{"formula": "ordered Cd0.5Zn0.5Se", "sg": "Pna21, No. 33", "case": "lattice parameters set to CdZnS2 values", "xc": "PBE0", "computed bandgap [eV]": 3.05, "lab value": "unstrained Cd0.5Zn0.5Se (alloy, F-43m): band gap = 2.1 eV (experimental value quoted from Adachi's 2009 compilation)"}
{"formula": "PdSrZn", "sg": "P63/mmc, No. 194", "xc": "DFT (r2SCAN)", "elastic shear modulus [GPa]": 21.1, "modulus of elasticity [GPa]": 56.1, "Poisson's ratio": 0.33, "D_calc [g/cc]": 6.00, "inverse volume compressibility [GPa]": 50.2, "Ranganathan–Ostoja-Starzewski anisotropy index": 0.42}
{"formula": "Fe2O8P2Zn", "sg": "C2/c, No. 15", "xc": "r2SCAN+U", "formation energy per atom [eV atom⁻¹]": -2.14}
{"formula": "NbO3Ra", "sg": "P63/mmc, No. 194", "xc": "DFT (r2SCAN)", "maximum local magnetic moment [Bohr magnetons]": 0.27, "magnetic polarization J [T]": 0.05, "modulus of the electron spin polarization P(EF) [%]": 56, "energy of the lowest non-ferromagnetic order relative to the ferromagnetic state [meV per magnetic atom]": 17}
{"formula": "NbO8Ru3", "sg": "C2/m, No. 12", "case": "+1% equibiaxial strain in (001)", "xc": "DFT (r2SCAN)", "cell volume per atom [Å3/atom]": 10.9}
{"formula": "F-43m AlSb(110) covered by P63/mmc BN(0001)", "xc": "r2SCAN+rVV10", "W_sep [J/m²]": 0.22, "shortest nearest-neighbor distance across the interface [Å]": 3.59, "interfacial dipole shift [eV]": -0.23}
{"formula": "Rb2Sn2Te3", "sg": "I213", "xc": "DFT (r2SCAN)", "cell volume per atom [Å3/atom]": 49.7}
{"formula": "Ba2GeS4", "sg": "Pnma", "xc": "r2SCAN+rVV10", "B/G": 2.69, "compressional wave velocity [km s⁻¹]": 3.71, "speed of sound (transverse waves) [km s⁻¹]": 1.85, "mean sound velocity vm [km s⁻¹]": 2.07, "Debye characteristic temperature [K]": 206, "minimal lattice thermal conductivity (k_min) [W/mK]": 0.46}
{"formula": "CuHg2InS4", "sg": "Pmn21, No. 31", "case": "neutral missing copper atom, Cu-rich", "xc": "DFT (r2SCAN)", "defect formation energy (no ionic relaxation) [eV]": 1.29, "Δμ_tot [Bohr magnetons]": 0.0}
{"formula": "Ir3Ni", "sg": "P-6m2, No. 187", "case": "(11-20) face, 6.7 Å thin film", "xc": "DFT (r2SCAN)", "surface energy σ [J/m²]": 2.91}
{"formula": "Cl2MgN2", "sg": "C2/m, No. 12", "xc": "r2SCAN+rVV10", "formation energy per atom [eV atom⁻¹]": -1.35}
{"formula": "C16H30CrO4P2", "sg": "P-1, No. 2", "xc": "r2SCAN+rVV10", "ΔE_hull [meV atom⁻¹]": 162, "crystal binding energy relative to isolated atoms [eV atom⁻¹]": 4.37, "D_calc [g/cc]": 1.42}
{"formula": "Ag3GaIn4Sr2", "sg": "P-4m2, No. 115", "xc": "DFT (r2SCAN)", "Ga 4s PDOS per atom integrated over occupied states": 1.2, "barycentre of the filled part of the Ga 4s band referenced to the Fermi energy [eV]": -6.28, "Ga 4p PDOS per atom integrated over occupied states": 2.4, "barycentre of the filled part of the Ga 4p band referenced to the Fermi energy [eV]": -2.91}
{"formula": "CsAlTe2", "sg": "Ama2", "xc": "DFT (PBEsol)", "lowest zone-centre optic mode frequency (negative when imaginary) [1/cm]": 20.49, "average ε∞": 4.504, "orientationally averaged refractive index in the long-wavelength limit": 2.122}
{"formula": "CsNaPo", "sg": "P4/nmm, No. 129", "xc": "r2SCAN+rVV10", "cell volume per atom [Å3/atom]": 42.1}
{"formula": "Au2GaLaMg", "sg": "I-4m2, No. 119", "xc": "DFT (r2SCAN)", "spectral width of the hyperbolic regime [eV]": 0.00, "⟨ε2^inter⟩ (800–2500 nm)": 37}
{"formula": "AsSbTiZr", "sg": "P63mc, No. 186", "xc": "DFT (r2SCAN)", "bare conduction-electron plasma energy Ep [eV]": 2.25, "lowest of the three principal unscreened plasma energies [eV]": 1.98, "lowest plasmon excitation energy [eV]": 18.09, "solar energy absorption of an opaque layer [%]": 48, "fraction of daylight transmitted by a 10-nm-thick film [%]": 26, "spectral width of the hyperbolic regime [eV]": 0.00}
{"formula": "ErH2/CdSe(10-10) metal-semiconductor junction", "xc": "DFT (r2SCAN)", "interfacial energy [J/m²]": -0.79}
{"formula": "HgO6Ti2Zn", "sg": "R3, No. 146", "case": "uniaxial strain ε = +1.2% along [0001]", "xc": "HSEsol", "computed bandgap [eV]": 3.82}
{"formula": "MnSb4Se7", "sg": "C2/m, No. 12", "xc": "DFT (r2SCAN)", "remark": "not the ground state", "max. atomic spin moment ms [Bohr magnetons]": 4.501}
{"formula": "germanium(IV) sulfide", "sg": "Ibam, No. 72", "xc": "r2SCAN+rVV10", "ΔE_hull [meV atom⁻¹]": 39, "crystal binding energy relative to isolated atoms [eV atom⁻¹]": 3.77, "D_calc [g/cc]": 2.94, "lab value": "GeS2 (orthorhombic, Fdd2): density = 2.94 g/cm³ (287 K); GeS2 (phase not stated): cohesive energy = 3.63 eV per atom (heats of formation)"}
{"formula": "BMoV", "sg": "Pnma, No. 62", "xc": "DFT (r2SCAN)", "interband imaginary permittivity ε″ at 3 eV": 20, "interband imaginary permittivity ε″ at 5 eV": 14}
{"formula": "Ge4Ru2Sm3", "sg": "C2/m, No. 12", "case": "(2 0 -1) face", "xc": "DFT (r2SCAN)", "surface energy σ [J/m²]": 1.26}
{"formula": "double perovskite Ca2NiO6W", "case": "for T = 300 K", "xc": "r2SCAN+U", "third-order force as a percentage of the second-order force for classical thermal displacements": 15, "Γ_4ph as a percentage of Γ_total for heat-carrying phonons": 6, "coherence contribution to lattice thermal conductivity in percent": 9}